First-principles data

Cu2Rb3CsAs2 (space group Pm)
functional: r2SCAN
calculated widest gap near the Fermi level: 1.163 eV
calculated gap between filled and empty levels: 1.163 eV

AgPt5P2 (space group Immm)
functional: r2SCAN
interband ε2 (0.5 eV): 38
interband ε2 (0.75 eV): 43
interband ε2 (1 eV): 34
interband ε2 (1.25 eV): 29
interband ε2 (1.5 eV): 25
interband ε2 (2 eV): 19

AlNaSi (space group P4/nmm)
functional: r2SCAN
resistivity at 300 K (a): 96 μΩ cm
resistivity at 300 K (c): 3400 μΩ cm
measured: resistivity 900 μΩ cm (anti-PbFCl type, tetragonal, single crystal, in the basal plane, 300 K, four-terminal resistivity), resistivity 19700 μΩ cm (tetragonal anti-PbFCl type, along c, 300 K, electrical transport)

AlCaBa2 (space group Imm2)
functional: r2SCAN
plasma frequency: 2.04 eV
rms Fermi velocity: 3.50 ×10⁵ m/s
resistivity times mean free path: 44.9 ×10⁻¹⁶ Ω m²
lowest plasma frequency: 1.32 eV
highest plasma frequency: 2.84 eV
resistivity times mean free path along best axis: 26.8 ×10⁻¹⁶ Ω m²

ordered PdSn0.5Ge0.5 (space group Pmn2_1)
functional: r2SCAN
formation energy: -0.45 eV/atom

Ga3IrLa (space group I4mm)
functional: N12
lowest optical phonon at the zone centre (negative if imaginary): 73.51 cm⁻¹

Mg3Te2Se (space group Cc)
functional: r²SCAN+rVV10 shifted to the HSE06 gap
refractive index at long wavelengths: 2.23
electronic permittivity: 4.97
refractive index at 589 nm: 2.35
birefringence at long wavelengths: 0.002
birefringence at 589 nm: 0.001
Abbe number: 14

MoS3 (space group Pnma), +2.4% equibiaxial strain in (001)
functional: B3LYP
calculated band gap: 1.95 eV

cubic FeS2
functional: HSE06
isotropic shear modulus: 139 GPa
isotropic Young's modulus: 310 GPa
isotropic Poisson's ratio: 0.111
elastic constant C11: 368 GPa
elastic constant C12: 15.0 GPa
elastic constant C13: 15.0 GPa
measured: shear modulus 132.5 GPa (pyrite, isotropic polycrystalline average), Young's modulus 286.8 GPa (pyrite, 298 K, average value), Poisson's ratio 0.137 (pyrite), C11 362 GPa (pyrite, single crystal), C12 31 GPa (single crystal, 300 K)

Zr2PbN2 (001) (space group P4/nmm)
functional: r2SCAN
surface energy: 0.29 J/m2

AmCs8O6 (space group R-3)
functional: r²SCAN+rVV10
volume: 27.1 Å³/atom

NiCrP2 (space group P6_3/mmc)
functional: r2SCAN
volume: 12.5 Å³/atom

UAgRbS3 (space group Cmcm)
functional: r²SCAN+rVV10
density: 5.68 g/cm³
energy above competing phases: -38 meV/atom
cohesive energy: 4.61 eV/atom

MoMn2Ba3O9 (space group P-3m1)
functional: r²SCAN+U
nearest neighbours (Mo–O): 1.93 Å
nearest neighbours (Mn–O): 1.97 Å
nearest neighbours (Ba–O): 2.81 Å

TaNbRu2 (space group I4/mmm)
functional: r2SCAN
volume: 15.8 Å³/atom

ordered InSe2.5S0.5 (space group P1), +2% uniaxial deformation along [001], cell otherwise fixed
functional: TASK
calculated smallest direct gap: 1.500 eV

Ga2Hf3 (space group P4/mbm)
functional: PET-OMat-S (machine-learned potential)
volume: 19.4 Å³/atom

Bi0.875Gd0.125VO4 (space group I4_1/amd), random solid solution
functional: r2SCAN
mixing energy: 0.5 meV/atom
density: 6.17 g/cm³
volume above Vegard's law: 0.0 %

C3H2N6O2 (space group P2_12_12_1)
functional: r²SCAN + spin-orbit coupling
r2SCAN gap with the coupling: 3.71 eV

Cu2Pd3Te4 (space group P4mm)
functional: r²SCAN+rVV10
formation energy: -0.19 eV/atom

zinc-blende BP (space group F-43m), single point on the r2SCAN geometry
functional: diffusion Monte Carlo
cohesive energy: 5.20 eV per atom
measured: cohesive energy 5.14 eV per atom (with the zero-point energy taken out)

Au5Cu2Sr4 (space group P2/m)
functional: r2SCAN
mean Bader basin volume (Sr): 19.2 Å³
mean Bader basin volume (Cu): 21.3 Å³
mean Bader basin volume (Au): 31.4 Å³

Ti4AlC2P (space group P-6m2)
functional: r2SCAN
plasma frequency: 3.92 eV
rms Fermi velocity: 3.87 ×10⁵ m/s
resistivity times mean free path: 13.0 ×10⁻¹⁶ Ω m²
lowest plasma frequency: 2.62 eV
highest plasma frequency: 4.43 eV
resistivity times mean free path along best axis: 10.5 ×10⁻¹⁶ Ω m²

Al6AuPdBa2 (space group R-3m)
functional: r2SCAN
electrons per atom (filled shells, Ba 5p): 6.0
band centre from the Fermi level (filled shells, Ba 5p): -14.10 eV
electrons per atom (filled shells, Pd 4d): 9.4
band centre from the Fermi level (filled shells, Pd 4d): -4.62 eV
electrons per atom (filled shells, Au 5d): 9.6
band centre from the Fermi level (filled shells, Au 5d): -5.49 eV